Simulation summary

GaAmTeO₆ (space group P-31c) / DFT-r2SCAN / unsigned on-site spin magnetic moment (Am, w/ SOC) 5.33 μB / net μ_spin (SOC) 5.85 μB per formula unit
XeC2O4F2 (space group C2/m), -4.5% biaxial strain in the (100) plane, other dimensions held / HSE06+D3(BJ) / m_e* 2.03 m0
Nb4FeP (space group P4/mcc) / DFT-PBEsol / volume 15.3 Å3/atom
FrY(SeO₄)₂ (space group P-3) / r²SCAN shifted to the HSE06 gap / zero-frequency electronic refractive index 1.62 / high-frequency dielectric constant ε_∞ 2.61 / 589 nm refractive index 1.63 / Δn(λ → ∞) 0.017 / birefringence at 589 nm 0.017 / Abbe number V_d 56
AgPO₃ (space group P2₁/c), native O interstitial (Oᵢ), in the growth that favours it most / r²SCAN with HSE06 band edges (remark: further charges may be stable) / formation energy (charge 0, Fermi level at VBM) 2.64 eV / formation energy (charge -1, Fermi level at VBM) 3.04 eV / formation energy (charge -2, Fermi level at VBM) 5.42 eV
Rb₂CrI₄ (space group I4/mmm) / r²SCAN+U+rVV10 / unsigned on-site spin magnetic moment (Cr, w/ SOC) 3.83 μB / net μ_spin (SOC) 4.01 μB per formula unit
Ba₃NiO₄ (space group R-3c) / DFT-PBEsol / net magnetic moment μ 0.25 μ_B/atom
In2Te2Se (space group Cc) / G0W0 with spin-orbit coupling / calculated E_gap 1.75 eV
MgIn₆Ga (space group P4/mmm) / DFT-r2SCAN / second-order elastic constant C11 57.9 GPa / second-order elastic constant C12 36.1 GPa / second-order elastic constant C13 41.4 GPa / second-order elastic constant C33 50.9 GPa / second-order elastic constant C44 8.0 GPa / second-order elastic constant C66 10.7 GPa
Y₂Ni₄ZnSn₃ (space group P-4m2) / DFT-r2SCAN / unscreened plasma energy of the conduction electrons 4.26 eV / smallest principal value of unscreened ħω_p 3.67 eV / lowest bulk plasmon energy 14.37 eV / plasmonic quality factor −ε_1/ε_2 at 633 nm 0.47 / opaque-surface solar absorptance α_sol 42 % / visible light transmittance of a 10 nm film 43 %
Mg₂Nb₂O₇ (space group P-1) / DFT-r2SCAN / number of electrons in occupied 4d states per Nb atom 2.5 / occupied Nb 4d band center relative to the valence band maximum -3.44 eV / number of electrons in occupied 2p states per O atom 5.0 / occupied O 2p band center relative to the valence band maximum -2.09 eV
ordered In₀.₅Al₀.₅S (space group C2/c) / r²SCAN+SOC (remark: The undoped crystal's own electrons and holes change the coefficient by 10 μV/K or more up to 10¹⁸ per cm³ at 600 K and up to 10¹⁹ at 900 K, and the second set's often at heavier doping and lower temperature too. Those values hang on the gap, and on giving electrons and holes the same relaxation time. r2SCAN usually makes a gap too narrow. HSE06 gives these bands a gap of 0.92 eV) / 600 K intrinsic carrier concentration 6.8e+16 per cm³ / 900 K intrinsic carrier concentration 1.2e+18 per cm³
cubic Cs₂CuSbCl₆ / r²SCAN+rVV10 / main component V_zz of the EFG tensor at Cs 0.00 ×10²¹ V/m² / main component V_zz of the EFG tensor at Cu 0.00 ×10²¹ V/m² / main component V_zz of the EFG tensor at Sb 0.00 ×10²¹ V/m² / main component V_zz of the EFG tensor at Cl 14.2 ×10²¹ V/m² / EFG asymmetry (Cl) 0.00 / absolute value of eQV_zz/h at the chlorine nucleus 28.0 MHz
YZn₅ (space group P6/mmm) / DFT-r2SCAN / G 57.1 GPa / Young's modulus E 142 GPa / transverse contraction ratio 0.24 / mass density 6.96 g cm⁻³ / bulk modulus 91.7 GPa / A_U 0.17
KMgCuTe₂ (space group P2/c) / DFT-HSE06 / calculated smallest direct gap 2.839 eV
La₃Ta₂N₅Se₂ (space group I4/mmm), valence-band holes / HSE06+SOC / maximum power factor divided by relaxation time at room temperature 4.9 ×10¹⁰ W/(m K² s) / maximum power factor divided by relaxation time at 600 K 13 ×10¹⁰ W/(m K² s) / maximum power factor divided by relaxation time at 900 K 28 ×10¹⁰ W/(m K² s)
amorphous C₀.₅Si₀.₅ (2.86 g/cc) / r²SCAN+rVV10 (remark: a learned potential made the glass) / calculated pressure -7.8 GPa
PbMn₃(CO₃)₄ (space group R32) / r²SCAN+U / electron effective mass in the ab plane 2.9 m0 / electron effective mass along [001] 5.4 m0
Ni₅GeSe₂ (space group I4/mmm) / DFT-r2SCAN / Néel temperature 96 K / spin-wave bandwidth 358 meV
double perovskite Ca₂GaTaO₆, conduction electrons / r²SCAN+SOC / maximum power factor divided by relaxation time at room temperature 11 ×10¹⁰ W/(m K² s) / maximum power factor divided by relaxation time at 600 K 19 ×10¹⁰ W/(m K² s) / maximum power factor divided by relaxation time at 900 K 19 ×10¹⁰ W/(m K² s)
Ir₃Cu (space group R-3m), on the lattice of Ir3Pt / DFT-HSE06 / D(E) averaged from about 0.2 eV below to about 0.2 eV above E_F 0.642 states/eV per atom / mean magnitude of the group velocity on the Fermi surface 6.654 10⁵ m/s
MgPd₂Ag (space group Fm-3m) / AM05 / D(E) averaged from about 0.2 eV below to about 0.2 eV above E_F 0.196 states/eV per atom / mean magnitude of the group velocity on the Fermi surface 9.573 10⁵ m/s
Ba₂MgMo₄(P₂O₇)₄ (space group P1) / r²SCAN+U / main component V_zz of the EFG tensor at Mg 1.30 ×10²¹ V/m² / EFG asymmetry (Mg) 0.64 / absolute value of eQV_zz/h at the magnesium nucleus 6.23 MHz / maximum magnesium nuclear quadrupole resonance (NQR) frequency 1.75 MHz
SeO2 (space group P42/mbc), -1.2% uniaxial strain along [100] / r²SCAN+D3(BJ) / volume 14.5 Å3/atom; vs measured: unstrained SeO2 (P42/mbc): volume = 14.75 Å³/atom (286 K, diffraction)
Ac6UO12 (space group R-3) / DFT-r2SCAN / number of electrons in occupied 6d states per Ac atom 1.1 / occupied Ac 6d band center relative to the valence band maximum -1.74 eV / number of electrons in occupied 5f states per Ac atom 0.4 / occupied Ac 5f band center relative to the valence band maximum -1.13 eV / number of electrons in occupied 6d states per U atom 1.7 / occupied U 6d band center relative to the valence band maximum -3.05 eV
K₃Fe₅F₁₅ (space group Pbam) / r²SCAN+U / Fermi-level density of states 0.35 per eV per atom
K₂NaGaAs₂ (space group Ibam) / HSE06+SOC / intrinsic σ/τ at 900 K 0.00026 ×10¹⁸ per Ω m s
KV3Sb5 (space group P6/mmm) / r²SCAN+rVV10 / net μ_spin (SOC) 0.49 μB per formula unit
HfTi3C2As2 (space group P3m1) / DFT-r2SCAN / density of states at the Fermi level with spin-orbit coupling 0.67 per eV per atom
1L-PdS₂/1L-ZrS₂ / HSE06 with r²SCAN's spin-orbit shift / calculated E_g(ZrS₂) 1.981 eV / calculated E_g(PdS₂) 2.214 eV
a-O-In-Ga-Zn (14.3 at.% In, 14.3 at.% Ga and 14.3 at.% Zn, balance O), interstitial hydrogen atom, arithmetic mean over sites, Fermi level at EV, with respect to molecular H2 / DFT-HSE06 (remark: this method failed its lab check; a learned potential made the glass) / E_f (q = +1) -3.11 eV / E_f (q = -1) 3.90 eV
Ba₁₆MnHf₇O₃₂ (space group P4/mmm) / PBE0 / mass density 7.25 g cm⁻³ / formation energy ΔE_cp relative to the most competing phases 7 meV atom⁻¹